{"formula": "monoclinic Ta2NbW2Al4", "sg": "C2/m", "xc": "DFT (PBEsol)", "average volume per atom [Å³ per atom]": 16.0}
{"formula": "C2/m SrBi2O4(100)/P6_3mc BeO(11-20)", "xc": "r2SCAN+rVV10", "work of separation (WoS) [J m-2]": 0.409, "shortest nearest-neighbor distance across the interface [Å]": 1.74, "interface dipole potential [eV]": -1.18}
{"formula": "α-phosphorus heptasulfide", "xc": "r2SCAN+rVV10", "average Bader volume of P [Å3]": 15.1, "average Bader volume of S [Å3]": 28.7}
{"formula": "triclinic Pb2Se5", "sg": "P1", "xc": "r2SCAN and r2SCAN+rVV10", "static k value": 52.4}
{"formula": "monoclinic Zn2TiF8", "sg": "C2/m", "xc": "r2SCAN meta-GGA", "average Bader volume of Zn [Å3]": 8.8, "average Bader volume of Ti [Å3]": 6.5, "average Bader volume of F [Å3]": 13.2}
{"formula": "monoclinic Ca2ScSbO6", "sg": "C2/m", "xc": "r2SCAN meta-GGA", "maximum polar LO phonon wavenumber [1/cm]": 784}
{"formula": "K6O2S", "sg": "P-31m", "case": "at 6 GPa", "xc": "SG4", "wavenumber of the lowest-lying optical phonon at the Brillouin zone centre (negative if imaginary) [1/cm]": -111.6}
{"formula": "monoclinic C2H6F3NOSi", "sg": "P2_1/c", "xc": "r2SCAN+rVV10", "average volume per atom [Å³ per atom]": 9.6, "experiment": "volume = 10.52 Å³/atom (133 K, diffraction)"}
{"formula": "orthorhombic La4Fe", "sg": "Fdd2", "xc": "r2SCAN meta-GGA", "formation energy per atom [eV atom⁻¹]": 0.15}
{"formula": "orthorhombic YbIrSb", "sg": "Pnma", "xc": "r2SCAN meta-GGA", "average Bader volume of Yb [Å3]": 15.5, "average Bader volume of Ir [Å3]": 25.4, "average Bader volume of Sb [Å3]": 22.1}
{"formula": "monoclinic ordered KTa0.5Nb0.5O3", "sg": "Cm", "case": "+2% uniaxial strain parallel to [001]", "xc": "TASK", "remark": "doubtful", "harmonic mean of the directional hole effective masses [m0]": 1.653}
{"formula": "orthorhombic iridium tetrafluoride (IrF4)", "sg": "Fdd2", "xc": "r2SCAN meta-GGA", "per cent change in a-axis length for a unit-cell volume change of 1 per cent": 0.13, "axial strain εb (%) at a volume strain of 1%": -0.02, "Δc/c (%) per 1% ΔV/V": 0.89}
{"formula": "tetragonal LaAg2Al2", "sg": "P4/nmm", "case": "(100) facet, slab thickness = 6.6 Å", "xc": "r2SCAN+D3(BJ)-ATM", "surface energy γ [J m-2]": 1.36}
{"formula": "orthorhombic ordered Ba0.25Sr0.75O", "sg": "Cmmm", "case": "mobile electrons", "xc": "HSE06 + SOC", "maximum power factor per unit relaxation time (PF/τ) for Seebeck magnitudes ≥ 100 μV/K at 300 K [×10¹⁰ W/(m K² s)]": 9.0}
{"formula": "Li11MgFe12Se12S12", "sg": "C2", "xc": "r2SCAN+rVV10", "ρ [g cm⁻³]": 3.46, "decomposition energy (negative if stable) [meV per atom]": 20, "cohesive energy Ec [eV atom⁻¹]": 3.93, "electronic density of states at the Fermi level N(EF) [per eV per atom]": 0.25}
{"formula": "HfNi on amorphous HfO2", "xc": "r2SCAN with HSE06 band edges", "remark": "a learned potential made the glass; doubtful", "p-SBH [eV]": 4.38}
{"formula": "orthorhombic TaMoB3", "sg": "Cmcm", "xc": "r2SCAN meta-GGA", "worst-axis ρ0λ [×10⁻¹⁶ Ω m²]": 23.8}
{"formula": "tetragonal Nb5AlSb2", "sg": "I4/mcm", "case": "neutral Nb vacancy, Wyck. 4b, frac. coords. 0 0.5 0.25, Nb-rich environment", "xc": "r2SCAN meta-GGA", "formation energy E_f [eV]": 1.09}
{"formula": "hexagonal germanium (Ge)", "sg": "P6/mmm", "xc": "SOGGA", "DOS within ~0.2 eV of EF [states/eV per atom]": 0.397, "average Fermi velocity [10⁵ m/s]": 15.38}
{"formula": "CdTcO4Br", "sg": "C2/m", "xc": "r2SCAN meta-GGA", "calculated Eg^dir [eV]": 2.11}
{"formula": "triclinic SnGe4Si2", "sg": "P-1", "xc": "r2SCAN meta-GGA", "shear modulus G [GPa]": 53, "modulus of elasticity [GPa]": 127}
{"formula": "KErS2", "sg": "R-3m", "case": "at 300 K", "xc": "r2SCAN+rVV10", "frequency at which the normalised accumulated lattice thermal conductivity for 100 nm crystallites reaches 50% [1/cm]": 76, "frequency at which the normalised accumulated lattice thermal conductivity for 100 nm crystallites reaches 90% [1/cm]": 139}
{"formula": "tetragonal Y5GaAl2", "sg": "I4/mcm", "xc": "r2SCAN meta-GGA", "stiffness matrix element C11 [GPa]": 111, "stiffness matrix element C12 [GPa]": 29.5, "stiffness matrix element C13 [GPa]": 43.4, "stiffness matrix element C33 [GPa]": 65.2, "stiffness matrix element C44 [GPa]": 44.0, "stiffness matrix element C66 [GPa]": 40.7}
{"formula": "ZnP", "sg": "Pbca", "case": "holes", "xc": "r2SCAN + SOC", "remark": "The undoped crystal's own electrons and holes change the coefficient by 10 μV/K or more up to 10¹⁸ per cm³ at 900 K, and the second set's often at heavier doping and lower temperature too. Those values hang on the gap, and on giving electrons and holes the same relaxation time. r2SCAN usually makes a gap too narrow. HSE06 gives these bands a gap of 1.41 eV", "S (900 K, doping 1e+18 cm⁻³) [uV/K]": 552, "S (900 K, doping 1e+19 cm⁻³) [uV/K]": 402, "S (900 K, doping 1e+20 cm⁻³) [uV/K]": 212, "S (900 K, doping 1e+21 cm⁻³) [uV/K]": 78}
{"formula": "monoclinic Sr3Ag2Ge4", "sg": "C2/m", "xc": "r2SCAN meta-GGA", "Im ε_inter at ħω = 3 eV": 11, "Im ε_inter at ħω = 5 eV": 6.0}
{"formula": "monoclinic copper germanate (CuGeO3)", "sg": "P2_1/c", "xc": "r2SCAN+U", "average volume per atom [Å³ per atom]": 10.2, "experiment": "CuGeO3 (Pmma): volume = 11.98 Å³/atom (diffraction)"}
{"formula": "Si", "sg": "P21/m", "xc": "HSE06 hybrid DFT", "calculated bandgap energy [eV]": 1.38, "experiment": "Si (diamond structure, Fd-3m): band gap = 1.1 eV (0 K)"}
{"formula": "rhombohedral La2Pd6AlB", "sg": "R-3m", "xc": "r2SCAN meta-GGA", "avg. Bader charge (La) [e]": 1.61, "avg. Bader charge (Pd) [e]": -0.81, "avg. Bader charge (Al) [e]": 1.52, "avg. Bader charge (B) [e]": 0.11}
{"formula": "orthorhombic CuZn2Ga", "sg": "Cmcm", "xc": "r2SCAN meta-GGA", "number of electrons in occupied 4p states per Ga atom": 3.1, "occupied Ga 4p band center relative to the Fermi level [eV]": -4.11}
{"formula": "monoclinic ordered In0.6Al0.1Ga0.3P0.2As0.8", "sg": "C2", "xc": "DFT (PBEsol)", "ΔH_mix relative to In3Al2PAs4 (Imm2) and In3Ga2PAs4 (Imm2) [meV per atom]": 2.293}
{"formula": "SrPu(BO3)2", "sg": "R-3", "xc": "r2SCAN meta-GGA", "total magnetic moment per atom [Bohr magnetons per atom]": 0.40}
{"formula": "monoclinic CrTe5", "sg": "P2/m", "xc": "r2SCAN+rVV10", "number of electrons in occupied 3d states per Cr atom": 4.9, "occupied Cr 3d band center relative to the Fermi level [eV]": -2.15, "number of electrons in occupied 5s states per Te atom": 1.9, "occupied Te 5s band center relative to the Fermi level [eV]": -11.27, "number of electrons in occupied 5p states per Te atom": 4.1, "occupied Te 5p band center relative to the Fermi level [eV]": -3.01}